Computed values

Mn₂BiAs (P6̄m2) was studied in r2SCAN, where its net spin moment equals 1.96 μB/atom.

Within r2SCAN, RuWMo₂ (Fm3̄m) is found to have an elastic-constant Debye temperature TD of 373.0 K.

Cs₂Na₃ScTe₄ (C222) was studied in r²SCAN+rVV10, where its ρ equals 3.87 g/cc, its formation energy with respect to competing phases equals 25 meV/atom and its crystal binding energy relative to isolated atoms equals 3.20 eV per atom.

SnSe (dopant: Na, doping density: 10^15.4/cm³, growth: 450 °C at anion share 0.2) was studied in VASP (PBEsol with hybrid band edges), where its log10 of the hole concentration in cm⁻³ equals 16.84, its log₁₀ of the charge carried by compensating defects in e per cm³ equals 14.83, its log₁₀ solid solubility (cm⁻³) equals 19.52 and its supersaturation of the dopant equals -0.820 eV.

In the lab, TaB (Cmcm) shows a volume of 11.21 Å³/atom (diffraction). TaB (Fm3̄m) was studied in r²SCAN+rVV10, where its average volume per atom equals 12.0 Å³ per atom.

Li₄WO₅ (I4) was studied in r2SCAN, where its high-frequency dielectric constant ε∞ (r2SCAN) equals 3.83.

As measured, Li2Te (Fm-3m) has a = 6.5 Å (fluorite, X-ray diffraction) and a density of 3.39 g/cm³ (fluorite, X-ray). antifluorite Li₂Te was studied in PBEsol, where its cell length a equals 6.447 angstrom, its ρ equals 3.506 g/cc and its average nearest-neighbour interatomic distance equals 2.792 angstrom.

As measured, SrI2 (Pbca) has a density of 4.55 g/cm³ and a cohesive energy of 225.5 kcal/mol, or 3.26 eV per atom. SrI2 (R-3m) was studied in r²SCAN+rVV10, where its ρ equals 4.16 g/cc and its crystal binding energy relative to isolated atoms equals 3.55 eV per atom.

In4P3As (I-42m) was studied in GFN1-xTB (tight binding), where its average volume per atom equals 26.9 Å³ per atom.

Li₂BaGe (Pmmn) was studied in PBE, where its calculated bandgap energy equals 0.00 eV.

A 2D sheet of ordered W₀.₅Mo₀.₅Se₂ (Pmma) (1 layer) was studied in PET-OMat-S+D3(BJ) (machine-learned potential), where its cleavage energy equals 0.55 J/m^2.

W₃Ag (Pm3̄m) was studied in r2SCAN, where its density of states within about 0.2 eV of the Fermi energy equals 0.502 states/eV per atom, its average electron speed at the Fermi level equals 6.758 10⁵ m/s, its polarization-averaged intraband plasma energy equals 6.408 eV and its ρ × λ (directional average) equals 8.712 10⁻¹⁶ Ω m².

Ti₄SiC₃ (P6₃/mmc) was studied in r2SCAN, where its net spin moment equals 0.00 μB/atom.

As measured, ZnS (F-43m) at ambient pressure has a volume of 20.51 Å³/atom (diffraction). Within r²SCAN+D3(BJ), zinc-blende ZnS (F4̄3m) (at 6 GPa) is found to have an average volume per atom of 18.0 Å³ per atom.

Sr₃TeO₆ (R3̄) was studied in r2SCAN (remark: without LO-TO splitting), where its ω_max(Γ) equals 721 cm⁻¹.

CuAu-ordered Ga₀.₅Al₀.₅N (+0.8% biaxial strain in the (001) plane) was studied in PBE+D3(BJ), where its calculated minimum direct band gap equals 2.861 eV.

Experiment gives Cr (Im-3m) a longitudinal speed of sound of 6850 m/s (A2 (bcc), 323 K), a transverse speed of sound of 4.03 km/s (isotropic) and a Debye temperature of 630 K (compiled low-temperature limit). bcc Cr was studied in PET-OMAD-S (machine-learned potential), where its longitudinal sound velocity vl (polycrystalline) equals 6.903 km s⁻¹, its polycrystalline transverse sound velocity equals 3.456 km s⁻¹ and its elastic-constant Debye temperature TD equals 517.4 K.

BaPb₂P₂ (P6₃/mmc) was studied in rev-vdW-DF2, where its ρ equals 6.12 g/cc, its formation energy with respect to competing phases equals 42 meV/atom and its density of states at the Fermi level equals 0.00 per eV per atom.

MoSi2-type Zr₂Pd (I4/mmm) was studied in r2SCAN, where its shear modulus equals 50 GPa and its Young's modulus equals 133 GPa.

Within r²SCAN, from the optical spectrum, ScIrSn₄ (P4/nbm) is found to have an ωp,intra of 2.70 eV.

Within r²SCAN linear response, Monte Carlo, CaVHO₂ (I4/mcm) is found to have a T_N (linear response) of 474 K.

Within PET-OMAD-S (machine-learned potential), CsBr₂F (P4/mmm) (+1% biaxial strain in the (001) plane) is found to have an energy difference ΔE with respect to the unstrained lattice of 0.613 meV/atom and an average in-plane stress (tensile positive) of 0.295 GPa.

Experiment gives YVO4 (I41/amd) a band gap of 3.8 eV (zircon, single crystal, optical absorption and reflectance). Within PBEsol, YVO4 (I41/amd) is found to have a calculated minimum direct band gap of 2.886 eV.

post-perovskite NaIrO₃ was studied in r2SCAN, where its smallest principal plasma frequency ħω_p equals 0.37 eV, its flat-surface absorptance averaged over the solar spectrum equals 63 %, its LSPR quality factor −ε′/ε″ (λ = 633 nm) equals 0.00, its optical reflectivity at a wavelength of 633 nm equals 13 % and its daylight transmittance at a film thickness of 10 nm equals 65 %.

In the lab, BN (cubic, F-43m) shows a surface electron affinity of -0.3 eV. The (110) face of BN (F4̄3m) (5.1 Å film) was studied in r2SCAN, where its CBM depth below vacuum equals 3.58 eV.

Within r2SCAN, MgGaF₃ (R3m) is found to have a ρ of 3.89 g/cc and a crystal binding energy relative to isolated atoms of 4.32 eV per atom.

Within r²SCAN+U, Na₃Fe₂PdO₆ (C2/m) is found to have a largest local moment of 3.98 μB, a net magnetization of 0.00 T and an E(lowest non-FM order) − E(FM) of -13 meV per magnetic atom.

Cs2NaLuCl6 double perovskite (Fm-3m) was studied in r2SCAN, where its net spin moment equals 0.00 μB/atom.

AlPO₄ (I4̄) (at 4 GPa) was studied in PBEsol, where its volume change equals -16.43 %.

Within HSE06, LiBi₂O₃(IO₃) (R3) is found to have a calculated bandgap energy of 3.52 eV.

Li₂SmCuAs₂ (P6₃mc) (temperature: 300) was studied in r2SCAN, where its maximum directional lattice thermal conductivity at 300 K from the Boltzmann transport equation with r2SCAN equals 5.31 W/mK, its isotopically pure average lattice thermal conductivity at 300 K (r2SCAN, BTE) equals 4.40 W/mK, its 4-phonon to total scattering rate ratio for heat-carrying modes (phonon BTE, r2SCAN, 300 K) equals 8 % and its Λ50 at 300 K (phonon BTE, r2SCAN) equals 49.9 nm.

Within r2SCAN, CaMgCu₄ (F4̄3m) is found to have a heat of formation of -0.12 eV per atom.